Simulation summary

rhombohedral HfTi₂C₂ in R3̄m, pH: 7; a Pourbaix diagram (r²SCAN, with tabulated energies of ions and oxides); driving force to decompose in water at pH 7 and 0 V 2.36 eV per atom; share of its atoms other than O and H that dissolve or leave as gas at pH 7 and 0 V 40 %; volume of the solids with oxygen that it turns into at pH 7 and 0 V, over its own 1.5